Computed values

Crystal  Symmetry  Case  Method  Remark  Result  experimental value
Hf4GaGeC2  P-6m2, no. 187  -  DFT-PBEsol  -  enthalpy of formation -0.9 eV atom⁻¹  -
O3-lithium cobalt oxide  -  +1.2% uniaxial strain along [1-100]  DFT-PBEsol  without LO-TO splitting  ω_max(Γ) 581 1/cm  unstrained LiCoO2 (rhombohedral layered, R-3m): highest zone-centre phonon = 595 cm⁻¹ (Raman spectroscopy)